At the r²SCAN level, hexagonal RbMo₃S₃ (space group P6₃/m) shows a crystal density of 4.92 g/cm³.
At the r²SCAN level, hexagonal Ti₈Mo₈C₁₆H (space group P-6m2) (spin polarization neglected) shows a crystal density of 6.87 g/cm³, a cohesive energy of 6.83 eV/atom and a density of states at the Fermi level of 0.105 per eV per atom.
According to r²SCAN, SrBi2NiSe5 (space group P21/m) has a crystal density of 6.22 g/cm³, a signed distance to the hull of all other phases (positive above) of 62 meV per atom, a cohesive energy of 3.41 eV/atom and a density of states at the Fermi level of 0.14 per eV per atom.
According to r2SCAN+U+rVV10, MoOSeCl7 (space group P-1) has a crystal density of 2.94 g/cm³.
At the r²SCAN level, monoclinic Sc₄Nb₂Al₃C₃ (space group C2/c) shows a crystal density of 4.08 g/cm³.
At the r²SCAN level, MnFe (space group Imma) shows a crystal density of 7.05 g/cm³, a signed distance to the hull of all other phases (positive above) of 98 meV per atom, a cohesive energy of 3.85 eV/atom and a density of states at the Fermi level of 0.45 per eV per atom.
At the r²SCAN level, tetragonal PbZr₂O₂ (space group I4/mmm) shows a crystal density of 8.59 g/cm³, a signed distance to the hull of all other phases (positive above) of 106 meV per atom, a cohesive energy of 6.24 eV/atom and a density of states at the Fermi level of 0.48 per eV per atom.
At the r²SCAN level, CsSr3Nb8O16 (space group P21/m) shows a crystal density of 5.87 g/cm³, a signed distance to the hull of all other phases (positive above) of 2 meV per atom, a cohesive energy of 6.49 eV/atom and a density of states at the Fermi level of 0.08 per eV per atom.
At the r2SCAN+rVV10 level, hexagonal CsScSe₂ (space group P6₃/mmc) shows a crystal density of 4.85 g/cm³, a signed distance to the hull of all other phases (positive above) of -30 meV per atom and a cohesive energy of 4.46 eV/atom.
At the r2SCAN+rVV10 level, triclinic InGa₃O₆ (space group P-1) shows a crystal density of 6.19 g/cm³, a signed distance to the hull of all other phases (positive above) of 16 meV per atom and a cohesive energy of 4.96 eV/atom.
At the r2SCAN+rVV10 level, amorphous Ge5Se58Te37 (remark: a learned potential made the glass) shows a mass per unit volume of 4.897 g/cm³, an elastic modulus (E) of 16.304 GPa, a mean coordination of 2.193, an average bond length d_avg of 2.546 Å and a formation energy of 0.061 eV/atom.
At the HSEsol level, cubic KGe₂₆Te₂₇ (space group Fm-3m) (spin polarization neglected) shows a crystal density of 6.33 g/cm³.
At the r²SCAN level, orthorhombic ThTaN₃ (space group Pnma) shows a crystal density of 11.54 g/cm³, a signed distance to the hull of all other phases (positive above) of -174 meV per atom and a cohesive energy of 7.36 eV/atom.
At the GGA-PBEsol level, tetragonal europium diselenide (space group P4/nmm) shows a crystal density of 7.395 g/cm³, an average nearest-neighbor distance of 2.902 Å, an a of 4.027 Å, a unit cell dimension c of 8.581 Å and an avg. NN distance at the Eu site (9 neighbors) of 3.044 Å.
At the r2SCAN+rVV10 level, amorphous Al60Hf26Sr14 oxide (remark: a learned potential made the glass) shows a mass per unit volume of 5.216 g/cm³, an elastic modulus (E) of 126.347 GPa, an average cation coordination number of 5.284, an average bond length d_avg of 2.044 Å and a formation energy of -3.382 eV/atom.
According to HSE, cubic cesium hexachloroplatinate(IV) (space group Fm-3m) has a crystal density of 3.875 g/cm³, an average nearest-neighbor distance of 2.634 Å, an a of 10.49 Å and a mean radius of the first coordination shell around the chlorine site of 2.323 Å. As measured, Cs2PtCl6 (Fm-3m) has a density of 4.197 g/cm³ and a = 10.19 Å (powder).